Calculated properties

DFT-r2SCAN run on Zr4GeSi (I422), -3% biaxial strain in the (100) plane finished: unit cell dimension c = 5.193 Å, calculated density = 6.815 g/cm³, average nearest-neighbour interatomic distance = 2.728 Å, min. Si–1NN distance = 2.597 Å, longest Si bond length in the first coordination shell = 2.833 Å, ε⊥ (normal to the (100) plane) = 1.903 %
HSEsol run on SeSiY2 (No. 123) finished: calculated band gap = 0.00 eV
vdW-DF3-opt2 run on monoclinic NdO4P finished: orientation-averaged shear modulus G = 61.4 GPa, Young's modulus (isotropic average) = 158 GPa, Poisson's ratio (polycrystalline average) = 0.288, C11 = 268 GPa, C12 = 69.3 GPa, C13 = 72.2 GPa; vs expt.: shear modulus 61 GPa (polycrystal), Young's modulus 157 GPa (polycrystal)
DFT-PBEsol run on Ge4Y5 (No. 62) finished: modulus of rigidity (G) = 34 GPa, Young's modulus of elasticity = 90 GPa
DFT-r2SCAN run on La2CuAl2 (C2/m) finished: volume-normalized absorption cross section of a small nanosphere in water (400–700 nm) = 16 μm²/μm³, volume-normalized absorption cross section of a small nanosphere in water (700–1350 nm) = 4.7 μm²/μm³
M06-2X run on wurtzite InSb (No. 186), +1.8% [1-100]/[0001] shear strain finished: calculated direct gap Eg,dir = 2.790 eV; vs expt.: unstrained InSb (F-43m): band gap 0.16 eV
DFT (LDA) run on B6Ce (No. 221) finished: K0 = 188 GPa; vs expt.: bulk modulus 182 GPa (simple cubic hexaboride, 300 K, Brillouin scattering)
DFT-r2SCAN run on CaNi2P2Pa (No. 164) finished: ε2 at 0.5 eV excluding the intraband (Drude) term = 26, ε2 at 0.75 eV excluding the intraband (Drude) term = 17, ε2 at 1 eV excluding the intraband (Drude) term = 16, ε2 at 1.25 eV excluding the intraband (Drude) term = 14, ε2 at 1.5 eV excluding the intraband (Drude) term = 17, ε2 at 2 eV excluding the intraband (Drude) term = 20
DFT-r2SCAN run on Au4InLaMg2 (No. 166) finished: lanthanum electric field gradient (EFG) asymmetry parameter = 0.00, principal EFG component Vzz at the Mg site = 1.71 ×10²¹ V/m², magnesium electric field gradient (EFG) asymmetry parameter = 0.00
r²SCAN+rVV10 shifted to the HSE06 gap run on BrH2U (No. 166) finished: calculated absorption onset energy minus bandgap = 0.00 eV, direct absorption onset at α = 10 μm⁻¹ = 1.69 eV, direct contribution to the absorption coefficient at 589 nm = 39 per μm, ideal PCE at 0.5 μm absorber thickness (direct transitions only) = 29.5 %
DFT-r2SCAN run on Au6HfTi (No. 25) finished: density of states at the Fermi level = 0.40 per eV per atom
DFT-HSE06 run on 2H-CuScO2 (P63/mmc), Cu 2p3/2 core level finished: binding energy relative to the valence band maximum = 929.34 eV